First-principles data

Crystal  Symmetry  Case  Functional  Remark  Highest optical phonon frequency at Γ [cm-1]  expt.
urea (CH4N2O)  P-421m  at 2 GPa  r2SCAN+D3(BJ)  without LO-TO splitting  3595  CH4N2O (P-421m): highest zone-centre phonon = 3453 cm⁻¹ (film, FTIR transmission)
VRh  P2/m  -  PET-OMat-S (machine-learned potential)  without LO-TO splitting  281  -
Pb4CdS3Se2  R3m  -  SevenNet-l3i5 (machine-learned potential)  without LO-TO splitting  229  -
W5Mo4  I4/mmm  at 5 GPa  r²SCAN  without LO-TO splitting  264  -